Computed values

Sr5Se14 (space group P-4) by r²SCAN+rVV10 -> net magnetization 0.0 μB/atom
RuB (space group I4_1md, tetragonal) by DFT-r2SCAN -> Ru-4d N(EF) per eV per Ru atom 1.07, B-2p N(EF) per eV per B atom 0.12
LiIrTe2 (space group P6_3/mmc, hexagonal) by DFT-PBEsol (remark: doubtful: the gap is so narrow that the bands may be inverted) -> harmonic average of the effective mass of holes over crystal directions 0.443 mₑ
Ag2GaSbSe4 (space group Cmme, orthorhombic), cell parameters taken from Ag2InSbSe4 by DFT-r2SCAN -> mean nearest-neighbor separation 2.722 angstrom, average Ga-site bond length (6 nearest neighbors) 2.754 angstrom
Nb4C2PS (space group P-6m2, hexagonal) by DFT-r2SCAN -> Nb-4d N(EF) per eV per Nb atom 0.60, C-2p N(EF) per eV per C atom 0.076, P-3p N(EF) per eV per P atom 0.13, S-3p N(EF) per eV per S atom 0.15
YCu4In6 (space group I-42m, tetragonal) by DFT-r2SCAN -> electric field gradient Vzz at Y 2.72 ×10²¹ V/m², ηQ(Y) 0.00, electric field gradient Vzz at Cu -1.91 ×10²¹ V/m², ηQ(Cu) 0.64, abs(CQ) for Cu 10.2 MHz, maximum copper nuclear quadrupole resonance (NQR) frequency 5.43 MHz
Au4Zn3In (space group Pmma, orthorhombic) by DFT-r2SCAN -> density of electronic states at εF 0.22 per eV per atom
Si2GeSn (space group P-4m2, tetragonal) by DFT-PBEsol (remark: without LO-TO splitting) -> maximum zone-center phonon frequency (no LO-TO splitting) 371 cm⁻¹
ScMg3Ni4 (space group P4/mmm, tetragonal) by DFT-r2SCAN -> electric field gradient Vzz at Sc 0.43 ×10²¹ V/m², ηQ(Sc) 0.00, abs(CQ) for Sc 2.27 MHz, maximum scandium nuclear quadrupole resonance (NQR) frequency 0.486 MHz
Y2MnAlC (space group P4/mmm, tetragonal) by DFT-r2SCAN (remark: metallic, and in good metals electrons carry most of the heat) -> bulk-to-shear modulus ratio 1.33, longitudinal sound velocity 6.15 km/s, shear sound velocity 3.77 km/s, mean acoustic wave velocity 4.16 km/s, TD 461 K, minimum lattice contribution to the thermal conductivity 1.1 W/m-K
MgSc2S4 (space group Fd-3m, cubic), Sc(Mg) center, in the growth limit that most favours this defect by r²SCAN with HSE06 band edges -> formation energy (charge +1, Fermi level at VBM) -1.49 eV, formation energy (charge 0, Fermi level at VBM) 1.10 eV
SiC (space group P3m1, trigonal) by DFT-r2SCAN (remark: without LO-TO splitting) -> maximum zone-center phonon frequency (no LO-TO splitting) 944 cm⁻¹; vs observed: SiC (3-layer polytype, F-43m): highest zone-centre phonon 795 cm⁻¹ (Raman)
Zn2NiWO6 (space group P2_1/c, monoclinic) by r²SCAN+U -> site-averaged Ni spin moment (incl. induced contributions) 2 μ_B
MgCuZn (space group Imma, orthorhombic) by DFT-r2SCAN -> Cu-3d N(EF) per eV per Cu atom 0.057, Zn-3d N(EF) per eV per Zn atom 0.005
SrVH2O (space group I4/mcm) by DFT-r2SCAN -> site-averaged V spin moment (incl. induced contributions) 2.9 μ_B
Mg2CdIO6 (space group R3, rhombohedral) by DFT-HSE06 -> calculated direct gap Eg^dir 1.50 eV, calculated electronic band gap Eg with SOC included 1.16 eV
NiB8 (space group Imma) by DFT-r2SCAN -> ρ_calc 3.60 g/cm^3, formation energy ΔEcp relative to the most competing phases 50 meV/atom, cohesive energy Ec 6.03 eV/atom, density of states at the Fermi level 0.08 per eV per atom
Sr6N3ClF2 (space group P-3m1) by DFT-r2SCAN -> shear modulus G 36 GPa, elastic modulus 89 GPa
Na2LiAg3Cl6 (space group C2/m, monoclinic) by DFT-r2SCAN -> calculated band gap 3.1 eV
Na2Cd3F8 (space group R-3m) by DFT-r2SCAN -> ρ_calc 4.33 g/cm^3, formation energy ΔEcp relative to the most competing phases 69 meV/atom, cohesive energy Ec 3.52 eV/atom
Ti3W10C13 (space group P6_3/mmc, hexagonal) by DFT-r2SCAN -> bulk modulus 370 GPa
La2Al3Ge (space group P-6m2, hexagonal) by DFT-r2SCAN -> mean Bader basin volume V_Bader of La 24.7 Å^3, mean Bader basin volume V_Bader of Al 18.7 Å^3, mean Bader basin volume V_Bader of Ge 33.3 Å^3
orthorhombic-I HfO2 (space group Pbca), N on O's site, site 8c at 0.13 0.71 0.37 by DFT-HSE06 -> PL band width W(300 K) for electron capture by the 0 state 0.71 eV
Ni(111)–LaGaO3(100) interface by r²SCAN+rVV10 (remark: this method failed a lab check: a work of adhesion's change between two substrates) -> work of separation (WoS) 1.60 J m⁻², W_adh (upper limit 2 × metal surface energy) 1.60 J m⁻², contact angle 111 deg
film of hexagonal NbSi2(10-11) on hexagonal TaSi2(10-11) by r²SCAN+rVV10 -> shortest nearest-neighbour distance across the interface 2.55 angstrom, junction contact potential 0.424 eV
SrAu2F8 (space group I422) by DFT-r2SCAN -> energy separation between the two highest valence bands 0.00 eV
Ba2CaCu2HgO6 (Hg1212), (101) facet, outermost layer CuO, subsurface Ba by DFT-r2SCAN -> μ_loc (topmost Cu atoms) 0.46 μ_B
MnAgTl2Te4 (space group I-42m, tetragonal) by DFT-HSE06 -> net magnetization 0.6 μB/atom
Al6WO12 (space group R-3, rhombohedral), temperature: 300, mass of: W, mass: 27.0 by Boltzmann equation in r²SCAN, with W's mass set to 27 -> coherence fraction κC/(κP + κC) at room temperature from r2SCAN BTE calculations with one element's mass modified 14.10 %, 4-phonon to total scattering rate ratio τ_4ph⁻¹/τ_tot⁻¹ for heat-carrying modes with one element's mass rescaled (phonon BTE, r2SCAN, 300 K) 3.9 %, phonon mean free path at 50% cumulative lattice thermal conductivity at room temperature (BTE, r2SCAN, one element's mass changed) 23.8 nm, lattice thermal conductivity along the a axis at room temperature from the Boltzmann transport equation in r2SCAN with the atomic mass of one element changed 8.69 W/m-K, r2SCAN lattice thermal conductivity κ_lat in the b direction at room temperature from the Boltzmann transport equation with one element's mass altered 8.69 W/m-K, phonon thermal conductivity in the c direction at room temperature from the BTE with r2SCAN force constants and one element assigned a different mass 10.01 W/m-K
SiSe (space group Pnma) by r²SCAN+D4 -> calculated band gap 0.2 eV
Ti2NbAuN (space group P4/mmm) by DFT-r2SCAN -> ρλ along the worst axis 27.6 ×10⁻¹⁶ Ω m², current spin polarization -16 %
HgZnGe2As4 (space group I-4, tetragonal) by r²SCAN+rVV10 -> κ-weighted median phonon MFP (r2SCAN, BTE, 300 K) 93.5 nm, four-phonon contribution to the total scattering rate of heat-carrying phonons at room temperature (BTE, r2SCAN) 17.5 %